With r2SCAN+rVV10, we obtain for amorphous As37Ga23S40 (remark: a learned potential made the glass) a vibrational entropy at 300 K of 3.97 k_B per atom and a zero point energy E$_{ZP}$ of 36.4 meV per atom. With PBEsol+DMFT, we obtain for LaNiO3 [Imma] an electronic specific heat coefficient C$_{el}$/T of 9.515 mJ/(mol K²). Experimentally, LaNiO3 (R-3c) has a Sommerfeld coefficient of 11.7 mJ/(mol K²) (on a single crystal). With r²SCAN, we obtain for Sc$_5$Sn$_3$As [P6$_3$/mcm] an energy above the hull (EAH) of 0.0 meV per atom, a cohesive energy of 4.57 eV/atom, a DOS at the Fermi level of 0.33 per eV per atom, a bare electronic specific heat coefficient γ of 7.02 mJ/(mol K²), a density ρ of 5.43 g/cm3 and a ΔE$_f$ with SOC of -0.931 eV/atom. With r2SCAN+U, we obtain for TiBO3 [C2/c] a phonon entropy S$_{ph}$(50 K) of 1.5 J/(mol K), a phonon entropy S$_{ph}$(100 K) of 10.0 J/(mol K), a phonon entropy S$_{ph}$(200 K) of 37.0 J/(mol K), a phonon entropy S$_{ph}$(298 K) of 64.0 J/(mol K), a phonon entropy S$_{ph}$(600 K) of 128.5 J/(mol K) and a phonon entropy S$_{ph}$(1000 K) of 185.5 J/(mol K). With r²SCAN, we obtain for LaRhCuGa$_2$ [P4/nmm] an energy above the hull (EAH) of 1 meV per atom, a cohesive energy of 4.48 eV/atom, a DOS at the Fermi level of 0.50 per eV per atom, a bare electronic specific heat coefficient γ of 5.85 mJ/(mol K²) and a density ρ of 8.00 g/cm3. With r2SCAN+rVV10, we obtain for Ba$_8$Te$_4$Se$_3$S [R$\bar{3}$m] a phonon entropy S$_{ph}$(50 K) of 138 J/(mol K), a phonon entropy S$_{ph}$(100 K) of 341 J/(mol K), a phonon entropy S$_{ph}$(200 K) of 594 J/(mol K), a phonon entropy S$_{ph}$(298 K) of 749 J/(mol K), a phonon entropy S$_{ph}$(600 K) of 1026 J/(mol K) and a phonon entropy S$_{ph}$(1000 K) of 1229 J/(mol K). With PBEsol+DMFT, we obtain for Ca2CuF8 [C2/m] (+3% biaxial strain in the (010) plane, other dimensions held) an electronic specific heat coefficient C$_{el}$/T of 47.42 mJ/(mol K²). With r²SCAN, we obtain for YCoNiGa$_2$ [I$\bar{4}$m2] an energy above the hull (EAH) of 80 meV per atom, a cohesive energy of 4.32 eV/atom, a DOS at the Fermi level of 0.55 per eV per atom, a bare electronic specific heat coefficient γ of 6.45 mJ/(mol K²) and a density ρ of 7.09 g/cm3. With PBEsol+DMFT, we obtain for Ti$_2$ZnO (001) [Cmcm] (4.1 Å thick film) an electronic specific heat coefficient C$_{el}$/T of 16.096 mJ/(mol K²). Calculations on amorphous In$_{0.5}$Sn$_{0.29}$Al$_{0.21}$O$_{1.645}$ with r2SCAN+rVV10 (remark: a learned potential made the glass) yield a vibrational entropy at 300 K of 2.36 k_B per atom and a zero point energy E$_{ZP}$ of 69.1 meV per atom. Calculations on La$_2$Ni$_4$AgSn$_3$ [P$\bar{4}$m2] with r²SCAN yield an energy above the hull (EAH) of 51 meV per atom, a cohesive energy of 4.37 eV/atom, a DOS at the Fermi level of 0.71 per eV per atom, a bare electronic specific heat coefficient γ of 16.6 mJ/(mol K²), a density ρ of 8.11 g/cm3 and a ΔE$_f$ with SOC of -0.456 eV/atom. Calculations on Ti6NbAl3 [P21/m] with r²SCAN yield an energy above the hull (EAH) of 59 meV per atom, a cohesive energy of 4.81 eV/atom, a DOS at the Fermi level of 0.78 per eV per atom, a bare electronic specific heat coefficient γ of 18.3 mJ/(mol K²) and a density ρ of 4.58 g/cm3. With PBEsol+DMFT, we obtain for Co$_2$Al (100) [Cmmm] (8.0 Å thick film) an electronic specific heat coefficient C$_{el}$/T of 52.95 mJ/(mol K²). Calculations on Pt4PdNi [Cmmm] with PBEsol+DMFT yield an electronic specific heat coefficient C$_{el}$/T of 26.862 mJ/(mol K²). Calculations on Y$_2$CuIr [P4/mmm] with PBEsol yield an average linear CTE at 300 K of 10.77 ppm/°C, a Gruneisen gamma at 300 K of 1.704, a heat capacity at 300 K under constant pressure of 100.12 J/(mol K) and a third-law entropy at 298.15 K of 166.44 J/(mol K). With PET-MAD, harmonic, at constant volume, on a structure that the potential relaxed and DFT didn't, we obtain for Ta$_2$RuAu [P4/nmm] a constant-volume heat capacity C$_V$ at 298 K (MLIP, harmonic approximation) of 96.4 J/(mol K). With r²SCAN, we obtain for WCrRh$_6$ [P4/mmm] an energy above the hull (EAH) of 8 meV per atom, a cohesive energy of 5.72 eV/atom, a DOS at the Fermi level of 0.80 per eV per atom, a bare electronic specific heat coefficient γ of 15.12 mJ/(mol K²), a density ρ of 12.79 g/cm3 and a ΔE$_f$ with SOC of -0.204 eV/atom. With r²SCAN, we obtain for SrRuO$_3$ [Cmmm] an energy above the hull (EAH) of 96 meV per atom, a cohesive energy of 5.28 eV/atom, a DOS at the Fermi level of 0.27 per eV per atom, a bare electronic specific heat coefficient γ of 3.20 mJ/(mol K²) and a density ρ of 6.53 g/cm3. As measured, SrRuO3 (Pnma) has a Sommerfeld coefficient of 33 mJ/(mol K²). As measured, SrRuO3 (orthorhombic, Pnma) has a density of 6.484 g/cm³. With r2SCAN+rVV10, we obtain for amorphous Si$_{0.51}$Al$_{0.34}$La$_{0.15}$O$_x$N$_y$ (N/(N+O) = 0.39) (remark: a learned potential made the glass) a vibrational entropy at 300 K of 1.71 k_B per atom and a zero point energy E$_{ZP}$ of 94.9 meV per atom. With r²SCAN, we obtain for LaNbAsO [P4/nmm] an energy above the hull (EAH) of 2 meV per atom, a cohesive energy of 6.15 eV/atom, a DOS at the Fermi level of 0.32 per eV per atom, a bare electronic specific heat coefficient γ of 3.00 mJ/(mol K²) and a density ρ of 6.82 g/cm3. With r²SCAN, we obtain for La$_5$Zn$_2$Sn [I4/mcm] an energy above the hull (EAH) of 11 meV per atom, a cohesive energy of 3.67 eV/atom, a DOS at the Fermi level of 0.73 per eV per atom, a bare electronic specific heat coefficient γ of 13.84 mJ/(mol K²), a density ρ of 6.33 g/cm3 and a ΔE$_f$ with SOC of -0.450 eV/atom. With PBEsol+DMFT, we obtain for Hf5Mn4Cu [P4/mmm] an electronic specific heat coefficient C$_{el}$/T of 44.77 mJ/(mol K²). Calculations on ScV2Ga4 [I4/mmm] with r²SCAN yield a phonon entropy S$_{ph}$(50 K) of 14.0 J/(mol K), a phonon entropy S$_{ph}$(100 K) of 60.2 J/(mol K), a phonon entropy S$_{ph}$(200 K) of 148.4 J/(mol K), a phonon entropy S$_{ph}$(298 K) of 210.7 J/(mol K), a phonon entropy S$_{ph}$(600 K) of 327.6 J/(mol K) and a phonon entropy S$_{ph}$(1000 K) of 415.8 J/(mol K). With r²SCAN, we obtain for SiB$_6$ [R$\bar{3}$m] an energy above the hull (EAH) of 72 meV per atom, a cohesive energy of 5.93 eV/atom, a DOS at the Fermi level of 0.22 per eV per atom, a bare electronic specific heat coefficient γ of 3.64 mJ/(mol K²) and a density ρ of 2.38 g/cm3. In the lab, SiB6 (Pnnm) shows a density of 2.43 g/cm³ (theoretical density). Calculations on Ni$_2$AuGa$_2$ [P4/mbm] with r²SCAN yield an energy above the hull (EAH) of 69 meV per atom, a cohesive energy of 3.93 eV/atom, a DOS at the Fermi level of 0.40 per eV per atom, a bare electronic specific heat coefficient γ of 4.75 mJ/(mol K²), a density ρ of 11.29 g/cm3 and a ΔE$_f$ with SOC of -0.258 eV/atom. With r²SCAN, we obtain for Ti4GaSbN2 [P-6m2] an energy above the hull (EAH) of 118 meV per atom, a cohesive energy of 5.39 eV/atom, a DOS at the Fermi level of 0.79 per eV per atom, a bare electronic specific heat coefficient γ of 14.88 mJ/(mol K²), a density ρ of 6.20 g/cm3 and a ΔE$_f$ with SOC of -1.181 eV/atom. Calculations on Ca$_8$Si$_{11}$ [Imm2] with r²SCAN yield an energy above the hull (EAH) of 33 meV per atom, a cohesive energy of 4.07 eV/atom, a DOS at the Fermi level of 0.39 per eV per atom, a bare electronic specific heat coefficient γ of 17.5 mJ/(mol K²) and a density ρ of 2.46 g/cm3. With r²SCAN, we obtain for Sc$_4$BCl$_6$ [Pbam] an energy above the hull (EAH) of 0.0 meV per atom, a cohesive energy of 4.77 eV/atom, a DOS at the Fermi level of 0.37 per eV per atom, a bare electronic specific heat coefficient γ of 9.6 mJ/(mol K²) and a density ρ of 2.55 g/cm3. With PBEsol+DMFT, we obtain for VHf3S4Te4 [P3m1] (+2.4% shear strain between [11-20] and [0001]) an electronic specific heat coefficient C$_{el}$/T of 20.45 mJ/(mol K²). Calculations on Y$_2$Co$_{12}$Si$_7$ [P$\bar{6}$] with r²SCAN yield an energy above the hull (EAH) of 36 meV per atom, a cohesive energy of 5.11 eV/atom, a DOS at the Fermi level of 0.57 per eV per atom, a bare electronic specific heat coefficient γ of 28.1 mJ/(mol K²) and a density ρ of 6.94 g/cm3. With r²SCAN, we obtain for Zr$_2$S [Pnnm] a phonon entropy S$_{ph}$(50 K) of 4.8 J/(mol K), a phonon entropy S$_{ph}$(100 K) of 22.8 J/(mol K), a phonon entropy S$_{ph}$(200 K) of 59.1 J/(mol K), a phonon entropy S$_{ph}$(298 K) of 85.2 J/(mol K), a phonon entropy S$_{ph}$(600 K) of 135.3 J/(mol K) and a phonon entropy S$_{ph}$(1000 K) of 172.8 J/(mol K). With PBEsol+DMFT, we obtain for NbSnSSe$_3$ [P3m1] an electronic specific heat coefficient C$_{el}$/T of 8.652 mJ/(mol K²).